Computed values

When MnRu2Sb [Fm-3m] is calculated with LDA, the D(E) averaged from about 0.2 eV below to about 0.2 eV above EF is 0.662 states/eV per atom, the ⟨vF⟩ is 2.718 10⁵ m/s, the electron spin polarization in an energy window around EF is 96.31 % and the largest local magnetic moment (spin contribution) is 3.292 μB. Experiment gives it an ordered moment of 4.4 μB (for Mn, neutron diffraction).
We ran r2SCAN on MgMnMo2N4 [P2/c] (at 300 K) and found that its cubic force at classical thermal amplitudes (% of harmonic) is 10, its 100 × τ_4ph⁻¹/τ_total⁻¹ for heat-carrying modes is 11 and its Wigner coherence term as a percentage of total κL is 1.